Compound  Space group  Case  Method  Remark  Result  experimental value
tetragonal Na₅TlF₈  No. 82  -  r2SCAN  -  energy above the convex hull 19 meV atom⁻¹; cohesive energy per atom 3.73 eV/atom; mass per unit volume 4.73 g/cm3; formation energy E_f calculated with spin–orbit coupling (SOC) -2.683 eV/atom  -
orthorhombic AgPt₃O₆  No. 65  -  r2SCAN  -  logarithmic derivative of the magnetic moment with respect to volume -0.10; incompressibility K 213 GPa  -
TaN(11-20) (P-62m) on a Co₂MnSn(100) (Fm-3m) substrate  -  -  r2SCAN+rVV10  -  d_min (film–substrate) 1.98 Å  -
triclinic InPS₄  No. 2  -  HSE06  -  computed energy gap 2.84 eV  InPS4 (I-4): band gap = 3.44 eV
tetragonal Ba₂Ca₂P₂O  No. 139  positive charge carriers (holes)  r2SCAN with spin–orbit coupling  The undoped crystal's own electrons and holes change the coefficient by 10 μV/K or more up to 10¹⁸ per cm³ at 900 K, and the second set's often at heavier doping and lower temperature too. Those values hang on the gap, and on giving electrons and holes the same relaxation time. r2SCAN usually makes a gap too narrow. HSE06 gives these bands a gap of 1.09 eV  Seebeck coefficient S at T = 300 K and doping concentration 1e+18 cm⁻³ 413 μV/K; Seebeck coefficient S at T = 300 K and doping concentration 1e+19 cm⁻³ 228 μV/K; Seebeck coefficient S at T = 300 K and doping concentration 1e+20 cm⁻³ 104 μV/K  -
tetragonal Mn₂FeCoN₄  No. 82  Ni on the Mn site (site 1 of 2), 1 out of 8  GAM  -  average DOS within approximately ±0.4 eV of the Fermi level 0.763 states/eV per atom  -
cubic IrSb₂  No. 205  -  r2SCAN+rVV10  -  bulk modulus B 138 GPa  -
Cs2Pt3S4  Fmmm  electrons  HSE06 with spin–orbit coupling  -  maximum S²σ/τ at 300 K 26 ×10¹⁰ W/(m K² s); maximum S²σ/τ at 600 K 37 ×10¹⁰ W/(m K² s); maximum S²σ/τ at 900 K 39 ×10¹⁰ W/(m K² s)  -
orthorhombic RbBeVSe₃  No. 63  -  r2SCAN  -  m_e*[100] 0.53 m0; electron effective mass m_e* along the c direction 13 m0; effective electron mass in the b direction 13 m0  -
ZnInGa6  P4/mmm  -  r2SCAN  -  absorption cross section per unit volume of a small sphere in water from 400 to 700 nm 2.0 μm²/μm³; absorption cross section per unit volume of a small sphere in water from 700 to 1350 nm 0.69 μm²/μm³  -
RbLiPbO3  P21/m  -  HSE06  -  computed minimum vertical gap between the valence and conduction bands 2.81 eV; computed E_g (with SOC) 2.70 eV; computed direct band gap with SOC 2.84 eV  -
monoclinic Y₆C₂S  No. 12  -  r2SCAN  -  reflectance (λ = 450 nm) 29 %; reflectance (λ = 550 nm) 34 %; reflectance (λ = 633 nm) 37 %; reflectance (λ = 650 nm) 39 %  -
monoclinic Rb₂ZnSb₂Te₅  No. 12  -  HSEsol  -  volume per atom 35.6 A^3/atom  -
Cu₃Sn(100) (Pmmn) on a SnNb₂O₆(100) (C2/c) substrate  -  -  r2SCAN+rVV10  -  d_min (film–substrate) 2.62 Å; dipole-induced potential shift at the interface 0.94 eV  -
Ni₂Ge(001) (Pnma) on a PtSe₂(0001) (P-3m1) substrate  -  -  r2SCAN+rVV10  -  work per unit area to separate the interface into two free surfaces 1.59 J/m^2; d_min (film–substrate) 2.25 Å; contact potential difference V_CPD -0.16 eV  -
MgHg3Se4  P-43m  Mg on Hg's site, in the growth that favours it most  r2SCAN+rVV10 with HSE06 band edges  -  defect formation energy at the valence band maximum (q = +2) 0.71 eV; defect formation energy at the valence band maximum (q = 0) -0.01 eV  -
YCuSTe  R-3m  -  r2SCAN  -  hole effective mass m_h* harmonically averaged over directions 0.586 m0  -
tetragonal GaIr₂O₆  No. 136  -  r2SCAN+Gutzwiller  -  Gutzwiller mass enhancement m*/m 1.07; T-linear electronic heat capacity coefficient per formula unit within the Gutzwiller approximation (GA) 10.1 mJ/(mol K²); Gutzwiller rms local moment √⟨m_z²⟩ at the most magnetic site 1.37 Bohr magnetons  -
Nb2Co2InSb  I-42d  -  r2SCAN with spin–orbit coupling  The undoped crystal's own electrons and holes change the coefficient by 10 μV/K or more up to 10¹⁹ per cm³ at 900 K, and the second set's often at heavier doping and lower temperature too. Those values hang on the gap, and on giving electrons and holes the same relaxation time. HSE06 gives these bands a gap of 0.89 eV  undoped electrical conductivity over relaxation time along the a axis at 600 K 0.0052 ×10¹⁸ per Ω m s; undoped electrical conductivity over relaxation time along the a axis at 900 K 0.12 ×10¹⁸ per Ω m s; conductivity-to-relaxation-time ratio (undoped, c direction, 600 K) 0.0021 ×10¹⁸ per Ω m s; conductivity-to-relaxation-time ratio (undoped, c direction, 900 K) 0.053 ×10¹⁸ per Ω m s  -
hexagonal Al₃As₂Sb  No. 186  -  r2SCAN  -  length of lattice vector a 4.120 Å; c-axis lattice parameter 20.39 Å; mass per unit volume 3.905 g/cm3; average nearest-neighbor distance ⟨d_NN⟩ 2.497 Å  -
cubic Ta₃Mo₅  No. 229  -  optB88-vdW  -  average DOS within approximately ±0.2 eV of the Fermi level 0.515 states/eV per atom  -
orthorhombic Ca₆Cu₂Al  No. 71  -  r2SCAN  -  reflectance (λ = 450 nm) 55 %; reflectance (λ = 550 nm) 64 %; reflectance (λ = 633 nm) 65 %; reflectance (λ = 650 nm) 65 %  -
orthorhombic Zr₄AgAuN₂  No. 38  -  r2SCAN  -  absorption cross section per unit volume of a small sphere in water from 400 to 700 nm 18 μm²/μm³; absorption cross section per unit volume of a small sphere in water from 700 to 1350 nm 4.5 μm²/μm³  -
hexagonal MgMn₆As₄  No. 187  -  r2SCAN  metallic, and in good metals electrons carry most of the heat  Pugh's ductility index (B/G) 1.68; v_l 4.43 km/s; transverse sound velocity 2.55 km/s; mean sound velocity v_m 2.83 km/s; Debye temperature 332 K; theoretical minimum κ_L 0.82 W/(m K)  -